DFT results

| Compound | Symmetry | System | Theory | Remark | Result | lab value |
|---|---|---|---|---|---|---|
| ZrCrTe4 | P2/m, no. 10 | - | r2SCAN+rVV10 | - | energy above the ground-state hull 51 meV/atom; cohesive energy E_c 3.97 eV atom⁻¹; D(E_F) 0.38 per eV per atom; band-structure Sommerfeld coefficient γ_band 5.40 mJ/(mol K²); mass density 6.33 g/cm³; formation energy per atom including spin-orbit coupling -0.682 eV atom⁻¹ | - |
| MoVP2 | Pmc2_1, no. 26 | m/n superlattice, m = 2, n = 2 | PBEsol+DMFT | - | Sommerfeld coefficient γ 6.256 mJ/(mol K²) | - |
| Ga-doped Au5Sn (Ga on 2/4 Sn sites) | - | - | r2SCAN | - | relative volume of formation -3.40 %; heat of formation (ΔH_form) -0.0316 eV/atom; signed distance to the convex hull of competing phases (negative if stable) 0.037 eV/atom | - |
| Pt3RuV | C2/m, no. 12 | - | r2SCAN | - | energy above the ground-state hull 95 meV/atom; cohesive energy E_c 5.93 eV atom⁻¹; D(E_F) 0.81 per eV per atom; band-structure Sommerfeld coefficient γ_band 9.60 mJ/(mol K²); mass density 16.94 g/cm³; formation energy per atom including spin-orbit coupling -0.320 eV atom⁻¹ | - |
| AgAlGeSe4 | I-4 | - | r2SCAN+rVV10 | - | vibrational entropy at 50 K 41.3 J/(mol K); vibrational entropy at 100 K 101.5 J/(mol K); vibrational entropy at 200 K 193.9 J/(mol K); vibrational entropy at 298 K 256.2 J/(mol K); vibrational entropy at 600 K 373.8 J/(mol K); vibrational entropy at 1000 K 462.0 J/(mol K) | - |
| Pt2HoSi | Pnma, no. 62 | - | r2SCAN | 4f levels left out | energy above the ground-state hull 0.0 meV/atom; D(E_F) 0.36 per eV per atom; band-structure Sommerfeld coefficient γ_band 3.36 mJ/(mol K²); mass density 14.06 g/cm³; formation energy per atom including spin-orbit coupling -1.240 eV atom⁻¹ | - |
| Al3HfSi | Pmmn, no. 59 | - | PET-MAD, harmonic, on a structure that the potential relaxed and DFT didn't | - | upper-to-lower edge frequency ratio of the lowest phonon band gap (machine-learning potential, 1 if no gap) 1.13; zero-point energy from a machine-learned potential 43.2 meV/atom; vibrational entropy at 298 K by a learned potential 128.5 J/(mol K) | - |
| GaCo2FeC | P4/mmm, no. 123 | - | PBEsol+DMFT | - | Sommerfeld coefficient γ 28.440 mJ/(mol K²) | - |
| Co9S8 | Fm-3m | - | r2SCAN | - | energy above the ground-state hull 50 meV/atom; cohesive energy E_c 4.32 eV atom⁻¹; D(E_F) 0.30 per eV per atom; band-structure Sommerfeld coefficient γ_band 11.9 mJ/(mol K²); mass density 5.68 g/cm³ | cohesive energy = 4.23 eV per atom, density = 5.34 g/cm³ (pentlandite, X-ray cell) |
| NbTaSn2Se4 | P-6m2, no. 187 | - | r2SCAN | - | energy above the ground-state hull 26 meV/atom; cohesive energy E_c 4.60 eV atom⁻¹; D(E_F) 0.30 per eV per atom; band-structure Sommerfeld coefficient γ_band 5.76 mJ/(mol K²); mass density 7.25 g/cm³; formation energy per atom including spin-orbit coupling -0.716 eV atom⁻¹ | - |
| Ba8Pd4Sc3O18 | Pm-3m | - | r2SCAN | - | energy above the ground-state hull 11 meV/atom; cohesive energy E_c 5.43 eV atom⁻¹; D(E_F) 0.31 per eV per atom; band-structure Sommerfeld coefficient γ_band 24.1 mJ/(mol K²); mass density 5.92 g/cm³ | - |
| Rh2SrSiGe | I4mm, no. 107 | - | PBEsol+DMFT | - | Sommerfeld coefficient γ 3.455 mJ/(mol K²) | - |
| amorphous zinc tin indium gallium oxide (Zn0.33Sn0.26In0.21Ga0.2O1.465) | - | - | r2SCAN+rVV10 | a learned potential made the glass | vibrational entropy S_vib at 300 K 2.56 k_B per atom; ZPVE 64.0 meV/atom | - |
| Nb5Mo4Cu | P4/mmm | - | r2SCAN | - | energy above the ground-state hull 50 meV/atom; cohesive energy E_c 5.92 eV atom⁻¹; D(E_F) 0.75 per eV per atom; band-structure Sommerfeld coefficient γ_band 17.6 mJ/(mol K²); mass density 9.26 g/cm³ | - |
| hexagonal praseodymium trihydroxide (Pr(OH)3) | - | - | r2SCAN | - | vibrational entropy at 50 K 7.0 J/(mol K); vibrational entropy at 100 K 26.6 J/(mol K); vibrational entropy at 200 K 72.8 J/(mol K); vibrational entropy at 298 K 113.4 J/(mol K); vibrational entropy at 600 K 203.0 J/(mol K); vibrational entropy at 1000 K 276.5 J/(mol K) | standard entropy = 131.7 J/(mol K) (298.15 K, low-temperature calorimetry) |
| BaCu2F7 | C2/c | - | r2SCAN | - | energy above the ground-state hull 0.0 meV/atom; cohesive energy E_c 4.15 eV atom⁻¹; D(E_F) 0.13 per eV per atom; band-structure Sommerfeld coefficient γ_band 3.0 mJ/(mol K²); mass density 5.19 g/cm³ | - |